Zr3Rh4Ge4 (Immm), wavelength: 633, thickness: 10
functional: r2SCAN, for the best-conducting or the mean polarisation
energy ħω_pl of the lowest plasma resonance (highest-conductivity or mean polarisation): 20.48 eV

wurtzite BP (No. 186)
functional: hybrid DFT (HSE06)
volume: 11.6 Å³ per atom
expt.: BP (F-43m): volume = 11.68 Å³/atom (diffraction)

CdSnF$_6$ (No. 148)
functional: DFT (r2SCAN)
volume: 15.0 Å³ per atom
expt.: volume = 15.06 Å³/atom (diffraction)

Al2O3: α-Al2O3 with 1 Cl and 1 N added, and 3 O removed, structure a66d29
functional: PBEsol
E$_{rel}$ (start = 0): -0.08 eV

BaO (Fm-3m), on the lattice of SrO
functional: B3LYP
computed band-gap energy: 2.74 eV
expt.: unstrained BaO (rocksalt, Fm-3m): band gap = 4.0 eV

ZrHg7 (Fm-3m)
functional: DFT (r2SCAN)
largest site-resolved magnetic moment: 1.04 Bohr magnetons
magnetization: 0.12 T
absolute spin polarisation at the Fermi level: 18 %
E(lowest non-FM order) − E(FM): 35 meV per magnetic atom

Mg2CdAs2 (Cm)
functional: r2SCAN+rVV10
ρ: 4.77 g/cm^3
energy relative to competing phases: 43 meV atom⁻¹
atomization energy per atom: 2.74 eV per atom

GaMoO4 (C2/m)
functional: r2SCAN+rVV10
lowest optical phonon frequency at Γ: 107 cm⁻¹
maximum zone-center phonon frequency with LO-TO splitting: 854 cm⁻¹
average frequency of the IR-active modes: 160 cm⁻¹

Cs$_2$NaTaS$_4$ (No. 11)
functional: an optimally tuned hybrid (PBE-based)
tuned short-range exact-exchange mixing parameter: 29.7 %
spread Ω of the Wannier function used in the optimal tuning: 2.44 Å²

A15 Nb3Sn (Pm-3n), +1.5% biaxial strain in the (001) plane, other dimensions held
functional: DFT (r2SCAN)
remark: doubtful
strain energy: 6.459 meV atom⁻¹

LiGaSi$_2$O$_6$ clinopyroxene (No. 15)
functional: DFT (PBE)
computed smallest direct gap: 4.37 eV

BaInGeH (P3m1)
functional: r2SCAN with spin-orbit coupling
E$_{inv}$ (r2SCAN, negative for inverted bands): 0.53 eV

RhTe$_2$ (No. 58)
functional: DFT (PBEsol)
ω$_{ln}$: 12.1 meV
λ$_L$ (clean limit): 61 nm
ξ$_0$ (clean limit): 115 nm
superconducting gap variation over the Fermi surface: 46 %
twice the first moment of the Eliashberg function α²F(ω): 139 meV²

TiNbCrN$_3$ (No. 164)
functional: hybrid DFT (HSE06)
largest on-site spin moment: 2.758 Bohr magnetons

RuIr (P-3m1)
functional: DFT (PBEsol)
basal-plane ρ$_e$-ph at 300 K: 7.656 uOhm cm
e-ph resistivity at 300 K (I ∥ c): 9.257 uOhm cm
λ: 0.415
electron mean free path (EMFP) at 300 K: 7.249 nm

CrSF (Imma)
functional: DFT (PBE)
ρ: 3.42 g/cm^3
energy relative to competing phases: 246 meV atom⁻¹
atomization energy per atom: 4.12 eV per atom
D(E$_F$): 0.52 per eV per atom